LaMgSn in P4/nmm / r²SCAN / formation energy relative to the convex hull: 16 meV/atom / energy of cohesion: 3.66 eV/atom / DOS at EF: 0.36 per eV per atom / unenhanced Sommerfeld coefficient γ: 2.55 mJ/(mol K²) / density ρ: 5.47 g/cm3 / formation energy per atom including spin-orbit coupling: -0.693 eV/atom
orthorhombic PtSnTe4 in Imma, orthorhombic / GGA-PBEsol / lowest optical phonon frequency at Γ (imaginary shown as negative): 25.39 cm^-1 / orientation-averaged linear thermal expansion coefficient αL(300 K): 1.261 ppm/°C / Grüneisen γ(300 K): 0.066 / constant-pressure heat capacity (Cp) at room temperature: 147.72 J/(mol K) / entropy at 298.15 K: 272.76 J/(mol K)
KHg2F5 in P21/c, element: F / r²SCAN, harmonic, at constant volume / CV(298 K) from r2SCAN harmonic phonons: 184.8 J/(mol K)
double perovskite Ba2LiO6Re / r²SCAN / isochoric heat capacity CV at T = 50 K: 47 J/(mol K) / isochoric heat capacity CV at T = 100 K: 101 J/(mol K) / isochoric heat capacity CV at T = 200 K: 166 J/(mol K) / isochoric heat capacity CV at T = 298 K: 199 J/(mol K) / isochoric heat capacity CV at T = 600 K: 234 J/(mol K) / isochoric heat capacity CV at T = 1000 K: 243 J/(mol K)
tetragonal Co2Ga2Mn2TiZr in P-4m2, tetragonal, superlattice period 2 + 2 / PBEsol+DMFT / linear specific heat coefficient γ: 109.36 mJ/(mol K²)
hexagonal Sn3Ti5 in P63/mcm, hexagonal / r²SCAN / lattice vibrational entropy at 50 K: 21.6 J/(mol K) / lattice vibrational entropy at 100 K: 78.4 J/(mol K) / lattice vibrational entropy at 200 K: 180.0 J/(mol K) / lattice vibrational entropy at 298 K: 251.2 J/(mol K) / lattice vibrational entropy at 600 K: 385.6 J/(mol K) / lattice vibrational entropy at 1000 K: 486.4 J/(mol K)
orthorhombic AuPd14Sb in Amm2, orthorhombic / r²SCAN / formation energy relative to the convex hull: 47 meV/atom / energy of cohesion: 4.05 eV/atom / DOS at EF: 1.18 per eV per atom / unenhanced Sommerfeld coefficient γ: 44.5 mJ/(mol K²) / density ρ: 12.16 g/cm3 / formation energy per atom including spin-orbit coupling: -0.090 eV/atom
Sc2Ni8P in Amm2 / r²SCAN / formation energy relative to the convex hull: 36 meV/atom / energy of cohesion: 4.89 eV/atom / DOS at EF: 0.69 per eV per atom / unenhanced Sommerfeld coefficient γ: 17.8 mJ/(mol K²) / density ρ: 7.01 g/cm3
tetragonal BeO2Zn in I-42d, tetragonal / r²SCAN, harmonic, at constant volume / CV(298 K) from r2SCAN harmonic phonons: 65.6 J/(mol K)
monoclinic AgKO8Ru2 in C2/m, monoclinic / r²SCAN / formation energy relative to the convex hull: 32 meV/atom / energy of cohesion: 4.17 eV/atom / DOS at EF: 0.19 per eV per atom / unenhanced Sommerfeld coefficient γ: 5.4 mJ/(mol K²) / density ρ: 4.26 g/cm3
LiAlSbS4 in Imma / r²SCAN / formation energy relative to the convex hull: 70 meV/atom / energy of cohesion: 3.67 eV/atom / DOS at EF: 0.24 per eV per atom / unenhanced Sommerfeld coefficient γ: 3.99 mJ/(mol K²) / density ρ: 3.33 g/cm3 / formation energy per atom including spin-orbit coupling: -0.878 eV/atom
monoclinic Co3Ir2Si5 in C2/m, monoclinic, uniaxial strain ∥ [100]: +1.6%, transverse dimensions constant / PBEsol+DMFT / linear specific heat coefficient γ: 17.58 mJ/(mol K²)
orthorhombic Rh2Sr2Zn in Immm, orthorhombic / r²SCAN / formation energy relative to the convex hull: 0.0 meV/atom / energy of cohesion: 3.56 eV/atom / DOS at EF: 0.41 per eV per atom / unenhanced Sommerfeld coefficient γ: 4.85 mJ/(mol K²) / density ρ: 6.61 g/cm3
tetragonal Co5NbTi4 in P4/mmm, tetragonal / PBEsol+DMFT / linear specific heat coefficient γ: 49.31 mJ/(mol K²)
AlCCr2 MAX phase, u: 4.3, j: 0.57, double counting: fixed, bands: pbesol, kelvin: 600 / PBEsol+DMFT at 600 K with U = 4.3 eV, J = 0.57 eV and a fixed double counting, paramagnetic / DMFT-calculated electronic gap of the paramagnet: 0.0 eV / ratio of the DMFT effective mass to the band mass: 1.28 / Sommerfeld coefficient γ per formula unit from DMFT: 9.3 mJ/(mol K²) / largest long-lived local moment along one axis in paramagnetic DMFT: 0.28 Bohr magnetons / maximum root-mean-square z component of the instantaneous local moment in DMFT: 1.864 Bohr magnetons; vs measured: AlCCr2 (MAX phase, P63/mmc): band gap = 0 eV (a metal, no gap); AlCCr2 (P63/mmc): Sommerfeld coefficient = 17.16 mJ/(mol K²) (on a polycrystal)
orthorhombic Hf2Ni3Rh3 in Pmmm, orthorhombic / r²SCAN / formation energy relative to the convex hull: 0.0 meV/atom / energy of cohesion: 6.03 eV/atom / DOS at EF: 0.42 per eV per atom / unenhanced Sommerfeld coefficient γ: 7.92 mJ/(mol K²) / density ρ: 12.53 g/cm3 / formation energy per atom including spin-orbit coupling: -0.654 eV/atom